Within r2SCAN+DMFT at 600 K with a fixed double counting, SrNiN [P4_2/mmc] (double counting: fixed, bands: r2scan, kelvin: 600) is found to have a magnetic-ion contribution to the states at the poorer edge of the DMFT gap (0 if there is no gap or a wide band sets it) of 0.00 %.

Within r2SCAN meta-GGA, Mg3CuS2Te2 [C2] (remark: doubtful: it includes the strain energy of another functional's geometry) is found to have a ΔE_mix vs. I-42d Cu2STe and I-42d Mg2STe of 86.37 meV/atom.

Within MACE-MPA-0+D3(BJ) (machine-learned potential), CaN2Cl2 [C2/m] (+2.4% biaxial strain in the (001) plane, other dimensions held) is found to have a min. optical phonon freq. at Γ (imag. as negative) of 54.93 cm-1.

Co2FeAl [Fm-3m] (-3% biaxial strain in the (001) plane) was studied in HSE06 hybrid DFT, where its cell volume per atom equals 11.1 Å^3/atom.

Within WC, delafossite copper indium oxide is found to have a cell volume per atom of 13.9 Å^3/atom. When it is measured, the volume is 13.60 Å³/atom (diffraction).

NaMgP [P-6m2] was studied in HSE06 hybrid DFT, where its calculated band gap Eg equals 0.95 eV.

MnPo [F-43m] was studied in r2SCAN+rVV10, where its bulk modulus equals 37 GPa.

Pb4HgTe5 [I4/mmm] was studied in DFT (PBEsol), where its E_form equals -0.28 eV atom⁻¹.

TiPd9Sb2 [P4/mmm] was studied in r2SCAN meta-GGA, where its shortest Pd–Pd bond length equals 2.73 angstrom, its dNN(Ti–Pd) equals 2.73 angstrom and its dNN(Pd–Sb) equals 2.81 angstrom.

Ag3Cl4F [Cc] was studied in r2SCAN+rVV10, where its ΔE_hull equals 43 meV/atom, its cohesive energy (E_coh) equals 2.67 eV atom⁻¹ and its density ρ equals 4.63 g/cc.

Mn3Al [Immm] (no spin) was studied in r2SCAN meta-GGA, where its E_form equals 0.18 eV atom⁻¹.

Within DFT (PBEsol), CdRh2Al [Fm-3m] (on the lattice of CdRh2In) is found to have a min. optical phonon freq. at Γ (imag. as negative) of 137.9 cm-1.